Mn3Co20B6 in Fm-3m, at 600 K by r2SCAN -> force from third-order IFCs as % of that from second-order IFCs at classical thermal displacements 22, four-phonon percentage of the total scattering rate of heat-carrying phonons 6, percentage contribution of tunneling to thermal conductivity 12
ordered RbI₀.₂₅Br₀.₇₅ in I4/mmm by r²SCAN+rVV10 -> convex hull distance ΔE_hull 14 meV per atom, cohesive energy per atom 3.05 eV atom⁻¹, mass density 3.46 g/cc, ΔH_f (incl. SOC) -1.897 eV atom⁻¹
Pb2VO4 in I4/mmm, on the lattice of Ba2VO4 by r2SCAN -> lowest Γ-point phonon frequency excluding acoustic modes (imaginary reported as negative) -163.9 cm⁻¹
Al2VO5 in Pnnm, double counting: following, bands: pbesol, kelvin: 600 by PBEsol+DMFT at 600 K, paramagnetic -> E_g (DMFT, paramagnetic) 0.41 eV, largest long-time local moment (z component, paramagnetic DMFT) 0.99 Bohr magnetons, maximum DMFT instantaneous local moment √⟨m_z²⟩ 1.55 Bohr magnetons
SrIn₂O₄ in Fd3̄m by r2SCAN -> cell volume per atom 15.2 Å³/atom; vs measured: SrIn2O4 (Pnma): volume = 13.10 Å³/atom (diffraction)
C₁₁H₁₁N₃O₆S in Cc by r²SCAN+rVV10 shifted to the HSE06 gap -> refractive index at 589 nm in a direction 28° from the a axis 1.75, b-axis refractive index at 589 nm 1.79, principal index of refraction at λ = 589 nm with vibration direction 32° from c 1.97
C₁₃H₁₃ClN₄O₇ in P1̄ by r²SCAN+rVV10 -> nearest-neighbour O–Cl distance 1.44 Å
NaMn2CrF8 in Cmmm by r²SCAN+U -> net magnetization 1.08 μB/atom
TlGaO₂ in P4₁2₁2 by r²SCANh -> ΔE_f -1.55 eV atom⁻¹
Ta₇Mo in I4/mmm by TM -> density of states N(E) averaged over approximately E_F ± 0.2 eV 1.196 states/eV per atom
C₅H₆N₂OSe in P2₁/c by r²SCAN + spin-orbit coupling -> SOC-induced valence-band spin splitting 0.00 meV, linear-in-k valence-band spin-splitting parameter 0.00 eV Å, spin-orbit-induced spin splitting in the conduction band 0.00 meV, conduction band spin splitting parameter α_c 0.00 eV Å
BeP₂ in P4₁2₁2 by r2SCAN (remark: signs depend on the cell's orientation) -> lattice contribution to the linear electro-optic coefficient r41 -0.04 pm/V
amorphous B₃₇N₃₁C₂₇H₅ (mass density 2.925 g cm⁻³) by r²SCAN+rVV10 (remark: a learned potential made the glass; the glass is under strong stress) -> Cahill minimum lattice thermal conductivity at 300 K 1.9 W/(m·K), Cahill–Pohl κ_min(T → ∞) 4.6 W/(m·K), longitudinal acoustic velocity 13.4 km/s, shear wave speed 7.97 km/s
Ba₂LaBiO₆ in Fm3̄m by r2SCAN -> mass density 6.903 g/cc, mean nearest-neighbour (NN) spacing 2.323 Å, cell parameter a 8.843 Å, average nearest-neighbor distance at the 6-coordinate La site 2.330 Å
CaIrAl2 in Cmcm by r2SCAN -> bulk modulus B_0 63 GPa
DyNi₄Cd in F4̄3m by r2SCAN -> Dy 5d contribution to N(E_F) in states per eV per Dy atom 0.16, Ni 3d contribution to N(E_F) in states per eV per Ni atom 0.61, Cd 4d contribution to N(E_F) in states per eV per Cd atom 0.004